Simulation summary

At the PBEsol+DMFT level, Ti₂Ir (space group I4/mmm) shows an electronic heat capacity coefficient γ of 3.309 mJ/(mol K²). According to r²SCAN, Zr₃NbN₃ (space group Cmcm) has an energy above hull of 78 meV/atom, a cohesive energy of 7.01 eV/atom, a states at Fermi level of 0.48 per eV per atom, an unenhanced Sommerfeld coefficient of 7.98 mJ/(mol K²) and a density of 7.30 g/cm³. According to PBEsol+DMFT, Ni₃N₂ (space group R3̄c) (in the unit cell of Cr₃N₂) has an electronic heat capacity coefficient γ of 16.410 mJ/(mol K²). According to a learned potential, harmonic, on a structure that the potential relaxed and DFT didn't, Ba₃Ge₂P₄ (space group P2₁/c) has a ratio of the lowest phonon gap's upper edge to its lower (1 if there is no gap) by a learned potential of 1.13, a zero-point energy by a learned potential of 32.3 meV per atom and a vibrational entropy at 298 K by a learned potential of 310.5 J/(mol K). At the r²SCAN level, HfMnSb (space group Pnma) shows an energy above hull of 44 meV/atom, a cohesive energy of 4.42 eV/atom, a states at Fermi level of 0.65 per eV per atom, an unenhanced Sommerfeld coefficient of 4.62 mJ/(mol K²), a density of 10.3 g/cm³ and a formation energy with spin-orbit coupling of -0.371 eV/atom. According to r²SCAN, HfRhIn (space group P6̄2m) has an energy above hull of 46 meV/atom, a cohesive energy of 5.41 eV/atom, a states at Fermi level of 0.46 per eV per atom, an unenhanced Sommerfeld coefficient of 3.24 mJ/(mol K²), a density of 11.92 g/cm³ and a formation energy with spin-orbit coupling of -0.676 eV/atom. According to r²SCAN, Y₂GeAs (space group Cmcm) has an energy above hull of 19 meV/atom, a cohesive energy of 5.13 eV/atom, a states at Fermi level of 0.32 per eV per atom, an unenhanced Sommerfeld coefficient of 3.04 mJ/(mol K²) and a density of 5.65 g/cm³. As measured, LuVO4 (I41/amd) has a volume of 12.80 Å³/atom (298 K, diffraction), a density of 6.266 g/cm³ (zircon-type, single crystal, 296 K, X-ray density, single-crystal X-ray diffraction) and a bulk modulus of 147 GPa (powder, high-pressure X-ray diffraction in methanol-ethanol). According to r²SCAN, zircon-type lutetium orthovanadate (LuVO4) has a volume at 300 K of 12.83 Å³/atom, a density at 300 K of 6.25 g/cm³, a static bulk modulus of 150 GPa, a bulk modulus at 0 K of 147 GPa, a bulk modulus at 300 K of 146 GPa and a heat capacity at constant pressure at 300 K of 111.6 J/(mol K). According to a learned potential, harmonic, at constant volume, without any electrons' part, on a structure that the potential relaxed and DFT didn't, BaPr₃Cu₄ (space group R3̄m) (element: Ba) has a harmonic heat capacity at 298 K by a learned potential of 194.4 J/(mol K). According to r²SCAN, TiCo₅ (space group Cmmm) has an energy above hull of 39 meV/atom, a cohesive energy of 4.82 eV/atom, a states at Fermi level of 0.64 per eV per atom, an unenhanced Sommerfeld coefficient of 9.00 mJ/(mol K²) and a density of 8.31 g/cm³. At the r2SCAN+rVV10 level, Ba₂RhP (space group Amm2) shows an energy above hull of 36 meV/atom, a cohesive energy of 4.31 eV/atom, a states at Fermi level of 0.20 per eV per atom, an unenhanced Sommerfeld coefficient of 1.92 mJ/(mol K²) and a density of 6.00 g/cm³. According to r2SCAN, quasi-harmonic to first order, at constant pressure, with the electrons' part, if any, RhBO₃ (space group R3̄c) has a heat capacity at constant pressure at 300 K by r2SCAN of 74.0 J/(mol K). According to r2SCAN+rVV10, Hf₀.₅W₀.₂₇Ba₀.₂₃O₂.₀₄ glass (remark: a learned potential made the glass) has a vibrational entropy at 300 K of 2.78 k_B per atom and a zero-point energy of 66.2 meV/atom. At the r²SCAN level, K2SrP4O12 (space group I-4) shows a vibrational entropy (50 K) of 34 J/(mol K), a vibrational entropy (100 K) of 110 J/(mol K), a vibrational entropy (200 K) of 251 J/(mol K), a vibrational entropy (298 K) of 365 J/(mol K), a vibrational entropy (600 K) of 619 J/(mol K) and a vibrational entropy (1000 K) of 840 J/(mol K). At the r2SCAN+rVV10 level, Sc₃Te₂Se₂ (space group C2/m) shows an energy above hull of 24 meV/atom, a cohesive energy of 4.99 eV/atom, a states at Fermi level of 0.41 per eV per atom, an unenhanced Sommerfeld coefficient of 6.72 mJ/(mol K²), a density of 5.08 g/cm³ and a formation energy with spin-orbit coupling of -1.688 eV/atom. At the r²SCAN level, Y3PdPt2InSn2 (space group Amm2) shows an energy above hull of 0.0 meV/atom, a cohesive energy of 5.19 eV/atom, a states at Fermi level of 0.36 per eV per atom, an unenhanced Sommerfeld coefficient of 7.65 mJ/(mol K²), a density of 9.53 g/cm³ and a formation energy with spin-orbit coupling of -1.099 eV/atom.